{"compound": "orthorhombic mercury chloride HgCl2", "space_group": "Pnma, orthorhombic", "system": "under biaxial strain of +3% in the (100) plane", "method": "HSE06+D3", "lattice parameter a [Å]": 12.68, "lattice parameter c [Å]": 4.560, "density ρ [g cm⁻³]": 4.901, "⟨dNN⟩ [Å]": 2.289, "minimum first-shell distance around Hg [Å]": 2.287, "longest Hg bond length in the first coordination shell [Å]": 2.292, "measured": "HgCl2 (Pnma): a = 12.776, b = 5.986, c = 4.333 Å (on the paper's own axes); unstrained HgCl2 (orthorhombic, Pnma): density 5.44 g/cm³ (298 K)"}
{"compound": "rhombohedral Mg2Rh3In2 intermetallic", "space_group": "R-3m, rhombohedral", "method": "DFT-r2SCAN", "CIE L*": 80, "CIE a*": 0.00, "CIELAB b*": 15, "CIE 1976 a,b chroma": 15}
{"compound": "rhombohedral lithium vanadium fluoride Li2VF6", "space_group": "R-3, rhombohedral", "method": "DFT-HSE06", "computed Eg (direct) [eV]": 3.41}
{"compound": "monoclinic hafnium vanadium copper carbide Hf2V4Cu3C3", "space_group": "C2/c, monoclinic", "method": "DFT-r2SCAN", "C 2p orbital occupancy per atom": 3.3, "occupied C 2p band centre relative to EF [eV]": -4.31}
{"compound": "tetragonal yttrium manganese silicide YMn9Si4", "space_group": "I4/mcm, tetragonal", "method": "DFT-r2SCAN", "PDOS(EF) of yttrium 4d orbitals per eV per atom of Y": 0.52, "PDOS(EF) of manganese 3d orbitals per eV per atom of Mn": 0.64, "PDOS(EF) of silicon 3p orbitals per eV per atom of Si": 0.20}
{"compound": "orthorhombic LuCu2 intermetallic", "space_group": "Imma, orthorhombic", "method": "DFT-r2SCAN", "electric field gradient Vzz at Lu [×10²¹ V/m²]": 1.90, "ηQ(Lu)": 0.12, "size of the Lu NMR quadrupolar coupling CQ [MHz]": 161, "position of the highest-frequency peak in the lutetium NQR spectrum [MHz]": 34.4, "electric field gradient Vzz at Cu [×10²¹ V/m²]": 3.66, "ηQ(Cu)": 0.31}
{"compound": "orthorhombic ZrCrCo intermetallic", "space_group": "Amm2, orthorhombic", "method": "DFT-r2SCAN", "average volume per atom [Å3/atom]": 15.2}
{"compound": "tetragonal cesium palladium tin telluride CsPd5SnTe2", "space_group": "P4/mmm, tetragonal", "method": "r2SCAN+rVV10", "average volume per atom [Å3/atom]": 22.9}